Crystal & Space group & System & Functional & Cell volume per atom [Å^3/atom] & experiment \\
\hline
VRh6Sb & P4/mmm & - & DFT-r2SCAN & 14.3 & - \\
KCuZnTe2 & I-4m2 & - & r2SCANh & 27.4 & - \\
RuRhP & No. 216 & - & DFT-HSE06 & 13.7 & - \\
CaPt6Hg3B2 & No. 191 & - & DFT-r2SCAN & 17.2 & - \\
Fe2CoAl2Ga2 & No. 69 & (001)-plane biaxial strain: -1.5% & DFT-PBEsol & 12.7 & - \\
RbPaF6 & No. 67 & - & rVV10 & 19.1 & volume = 17.73 Å³/atom (diffraction) \\
Na2Ba2B10O17(OH)2 & No. 5 & - & DFT-r2SCAN & 10.2 & volume = 10.20 Å³/atom (diffraction) \\
YScNiRh & No. 216 & - & DFT-r2SCAN & 17.9 & - \\
La4CoAg & No. 15 & - & DFT-r2SCAN & 29.7 & - \\
PtSSe & No. 12 & (100)-plane biaxial strain: +1.2% & vdW-DF-cx & 21.4 & - \\
C12H8Br2AuN4 & No. 2 & P = 2.5 GPa & rVV10 & 11.2 & - \\
Nb5Cu & No. 65 & - & MACE-MPA-0 (machine-learned potential) & 17.2 & - \\
AgCu2AlS4 & No. 121 & - & BEEF-vdW & 20.1 & - \\
CdPb4S4Se & No. 160 & ε_[11-20] = +1.5%, uniaxial & DFT-PBEsol & 25.1 & - \\
ScAuSn & No. 194 & - & DFT-PBEsol & 20.2 & ScAuSn (F-43m): volume = 22.04 Å³/atom (diffraction) \\
LiBi & No. 123 & - & SevenNet-l3i5 (machine-learned potential) & 24.2 & - \\